## Ti3W2O12 (Pbcn)
r2SCAN shifted to the HSE06 gap results
onset of direct absorption at 1 per μm: 3.90 eV
computed onset above band gap: 0.18 eV
onset of direct absorption at 10 per μm: 4.36 eV
direct absorption at 589 nm: 0.00 per μm
efficiency of an ideal solar cell 0.5 μm thick by direct absorption: 0.1 %

## TaTe3 (Cmcm)
r2SCAN+rVV10 results
density: 8.71 g/cm³
energy above competing phases: 15 meV/atom
cohesive energy: 4.29 eV/atom
states at Fermi level: 0.43 per eV per atom

## CrTiZrN3 (I4mm)
r2SCAN meta-GGA results
density of states within about 0.2 eV of the Fermi level: 0.364 states/eV per atom
spin polarisation near the Fermi level: 4.85 %
largest spin moment on one atom: 2.604 μB

## CsHgRuBr6 (C2)
r2SCAN+rVV10 results
net magnetic moment: 0.1 μB/atom

## Cr3Ni2Rh3 (Immm)
r2SCAN meta-GGA results
volume: 13 Å³/atom

## K3HgZn2F9 (P-3m1)
r2SCAN meta-GGA results
energy above hull: 21 meV/atom
cohesive energy: 3.52 eV/atom
density: 4.64 g/cm³
formation energy with spin-orbit coupling: -2.592 eV/atom

## ScMg2Zr2 (I4/mmm)
r2SCAN meta-GGA results
width of hyperbolic range: 0.00 eV
mean interband ε2 from 800 to 2500 nm: 39

## Ca2Fe9O13 (C2/m)
r2SCAN meta-GGA results
formation energy: -1.8 eV/atom

## InCrSnF6 (P3m1)
r2SCAN+U+rVV10 results
shear modulus: 13.5 GPa
Young's modulus: 34.4 GPa
Poisson ratio: 0.27
density: 4.77 g/cm³
hydrostatic bulk modulus: 18.9 GPa
universal anisotropy index: 1.4

## SrGa2O4 (P21/c)
r2SCAN+D3 results
remark: of the electrons alone, at long wavelengths
refractive index: 1.78
birefringence: 0.0389

## Cu3PSe4 (Pmn21)
r2SCAN meta-GGA results
elastic constant (C44): 26.9 GPa
elastic constant (C55): 27.0 GPa
elastic constant (C66): 29.5 GPa

## YSc2In3Te6(001) surface (C2/m), outermost layer half a layer of In, subsurface 3 Te
r2SCAN+rVV10 results
surface energy: 0.3 J/m2

## Nd3Ag4Sn4 (Immm)
r2SCAN, with independent particles results
film's extinction coefficient k at 193 nm: 1.91
film's refractive index n at 193 nm: 1.13
thickness for an optical density of 3 at 193 nm: 58 nm

## YCo3Sn2 (P6/mmm)
r2SCAN meta-GGA results
states at the Fermi level: 0.58 per eV per atom

## Ti2IrSi2 (Immm)
r2SCAN meta-GGA results
volume: 15 Å³/atom

## Ba4NTe2 (I4/mmm)
r2SCAN+rVV10 results
width of hyperbolic range: 0.06 eV
mean interband ε2 from 800 to 2500 nm: 3.9

## Co3TeO6 (C2/c)
r2SCAN+U results
Curie Weiss temperature: -39 K

## ErMgAg (P-62m)
r2SCAN meta-GGA results
resistivity times mean free path along worst axis: 21.4 ×10⁻¹⁶ Ω m²

## NbH2 on Si(111)
r2SCAN with HSE06 band edges results
remark: this method failed its lab check
electron barrier: 0.31 eV
hole barrier: 0.81 eV

## Zn2Ge2As3P (C2)
r2SCAN meta-GGA results
elastic constant (C44): 59.0 GPa
elastic constant (C55): 41.6 GPa
elastic constant (C66): 60.6 GPa
elastic constant (C15): -13.9 GPa
elastic constant (C25): 0.7 GPa
elastic constant (C35): 13.4 GPa

## La2Ru2In3 (P-1)
r2SCAN meta-GGA results
formation energy: -0.5 eV/atom

## Fr2Rb3AtO6 (C2/m)
r2SCAN meta-GGA results
computed band gap: 1.4 eV

## ZnAl2O4 spinel (Fd-3m)
r2SCAN meta-GGA results
volume: 9 Å³/atom
measured: volume 9.44 Å³/atom (diffraction)

## KCdGeAs2 (P-1)
r2SCAN+rVV10 results
density-of-states mass of the electrons: 0.64 mₑ
density-of-states mass of the holes: 2.48 mₑ
electrons' least distance to the next band, among the states near their edge: 0.38 eV
electron mass in the lightest direction: 0.25 mₑ
electron mass in the heaviest direction: 1.46 mₑ
distance from the electrons' edge to the other spin's: 0.00 eV